When NdSb2Pd (P4/nmm, 8 atoms per cell, diffraction) is measured, the volume of the conventional unit cell is 191.3 Å³.

When Ag5PS4Cl2 (Amm2, Z = 2, diffraction) is measured, the volume of the conventional unit cell is 516.7 Å³.

Researchers measured BaNi2As2O8 (rhombohedral honeycomb layered, R-3, hexagonal axes, Z = 3, hexagonal setting) and found that its volume of the conventional unit cell is 495.2 Å³.

Researchers measured C9H5ClN2O2 (P-1, 38 atoms per cell, 293 K, diffraction) and found that its volume of the conventional unit cell is 416.1 Å³.

When CsNdTe2 (R-3m, hexagonal axes, 12 atoms per cell, diffraction) is measured, the volume of the conventional unit cell is 489.3 Å³.

When SrMnBi2 (tetragonal layered AMnBi2 type, I4/mmm, Z = 4, 300 K, powder x-ray diffraction) is measured, the volume of the conventional unit cell is 480.6 Å³.

Researchers measured C22H13 (P-1, Z = 2, 296 K, diffraction) and found that its volume of the conventional unit cell is 672 Å³.

When Fe3N (ε, P6322, Z = 2) is measured, the volume of the conventional unit cell is 83.37 Å³.

When DyMn2Ge2 (ThCr2Si2 type, I4/mmm, 10 atoms per cell, powder, X-ray diffraction) is measured, the volume of the conventional unit cell is 171.7 Å³.

When Li4H10C8O13 (C2221, Z = 4, 120 K, diffraction) is measured, the volume of the conventional unit cell is 1293 Å³.

Researchers measured YbSO4 (hexagonal, CePO4 type, P6222, Z = 3, single crystal, first crystal, possibly slightly hydrated, X-ray diffraction) and found that its volume of the conventional unit cell is 274.7 Å³.

When CaSiO3 (P21/c, 60 atoms per cell, diffraction) is measured, the volume of the conventional unit cell is 794.3 Å³.

When C3H7O2N (P212121, Z = 4, 295 K, diffraction) is measured, the volume of the conventional unit cell is 431.2 Å³.

Researchers measured H4C3O (C2/m, Z = 8, 190 K, diffraction) and found that its volume of the conventional unit cell is 528.2 Å³.

Researchers measured ThH10N4O17 (Fdd2, Z = 8, diffraction) and found that its volume of the conventional unit cell is 2704 Å³.

Researchers measured Nb2P (Pmma, 54 atoms per cell, diffraction) and found that its volume of the conventional unit cell is 858.1 Å³.

Researchers measured MgK(PO3)3 (R3, hexagonal axes, 42 atoms per cell) and found that its volume of the conventional unit cell is 628 Å³.

Researchers measured RbH (B1, Fm-3m, 8 atoms per cell) and found that its volume of the conventional unit cell is 221.3 Å³.

Researchers measured CsNiF3 (BaNiO3 type, P63/mmc, 10 atoms per cell) and found that its volume of the conventional unit cell is 175.5 Å³.

When KErS2 (R-3m, hexagonal axes, Z = 3, 296 K, diffraction) is measured, the volume of the conventional unit cell is 302 Å³.

When YCo5 (P6/mmm, 6 atoms per cell) is measured, the volume of the conventional unit cell is 83.96 Å³.

When PdSb (hP4, P63/mmc, Z = 2, X-ray diffraction) is measured, the volume of the conventional unit cell is 80.49 Å³.

When Ba2CuWO6 (I4/m, 20 atoms per cell, powder XRD) is measured, the volume of the conventional unit cell is 267.4 Å³.

When ZrMo2 (MgCu2 type, Fd-3m, Z = 8) is measured, the volume of the conventional unit cell is 435.7 Å³.